Simulation summary

- HfSn₃S₅Se₃ [Pm], neutral vacancy on the Se sublattice (next to 1 Hf and 2 Sn), 36-atom cell: r2SCAN+D3(BJ)-ATM calculated max. energy gap near EF 0.684 eV, calculated energy gap between occupied and unoccupied states 0.000 eV
- hexagonal La2O3 [P-3m1]: optB88-vdW calculated Eg (direct) 3.949 eV; vs measured: La2O3 (C-form, Ia-3): optical gap = 5.6 eV (film, onset of strong absorption, UV absorption edge)
- RuAl(110) contact to ML WSSe (Se side down): r2SCAN+rVV10 with HSE06 band edges (remark: this method failed a lab check: a barrier's change between two contacts, against spectra) Schottky barrier height for electrons 0.982 eV, Schottky barrier height for holes 0.948 eV
- SrLa₅Al₃ [P6₃/mcm]: r2SCAN meta-GGA ρλ along the worst axis 40.9 ×10⁻¹⁶ Ω m²
- SmRh(100) (Pm-3m)/BaSrTi₂O₆(110) (I4mm) [perovskite (100)] junction: r2SCAN+rVV10 minimum interfacial distance 2.36 Å, interface dipole Δ -0.929 eV
- RuRhAlSi [F-43m], neutral Al vacancy, 32-atom cell: AM05 mean density of states in a window of roughly ±0.4 eV centred on EF 0.175 states/eV per atom
- Mg₂MnI₄Br₂ [C2/m]: PBEsol+DMFT maximum dynamically screened moment of a d shell in the paramagnetic state 4.868 Bohr magnetons, max. instantaneous d moment 4.881 Bohr magnetons
- Ag2HgSiTe2Se2 [Fmm2], no spin: r2SCANh V/N 28.7 Å^3/atom
- NiRhIr [Imm2]: r2SCAN meta-GGA N(EF) 1.27 per eV per atom
- ScNbO₄ [I4₁md]: r2SCAN meta-GGA calculated minimum direct band gap 3.32 eV; vs measured: ScNbO4 (P2/c): optical gap = 4.8 eV (from a fit with excitons, not a Tauc plot, at room temperature, by diffuse reflectance, on a powder)
- Au₃SiBi [Imma]: r2SCAN meta-GGA DOS at EF with SOC 0.29 per eV per atom
- InVO₂(SeO₃)₂ [Pm], conduction-band electrons: r2SCAN + spin-orbit coupling Seebeck coefficient S at T = 600 K and doping concentration 1e+18 cm⁻³ -756 uV/K, Seebeck coefficient S at T = 600 K and doping concentration 1e+19 cm⁻³ -558 uV/K, Seebeck coefficient S at T = 600 K and doping concentration 1e+20 cm⁻³ -358 uV/K, Seebeck coefficient S at T = 600 K and doping concentration 1e+21 cm⁻³ -151 uV/K
- Ba₅Ag₂Ga [I4/mcm]: r2SCAN meta-GGA mean atoms-in-molecules (AIM) basin volume for Ba 36.9 Å³, mean atoms-in-molecules (AIM) basin volume for Ag 40.7 Å³, mean atoms-in-molecules (AIM) basin volume for Ga 56.9 Å³
- LiAlSi2O6 [C2/c], N on O's site, site 8f at 0.11 0.42 0.14, in the growth that favours it most: r2SCAN with HSE06 band edges (remark: further charges may be stable) formation energy ΔEf with the Fermi level at the center of the bandgap 1.69 eV
- Fe3IrPt4 [Pmma]: r2SCAN meta-GGA net magnetization 1.14 T, spin polarization of the density of states at the Fermi level -12 %
- Ca₂IrZn [R3m]: r2SCAN+rVV10 minimum iridium–zinc bond distance d_min 2.46 Å, minimum calcium–iridium bond distance d_min 3.04 Å, minimum calcium–zinc bond distance d_min 3.04 Å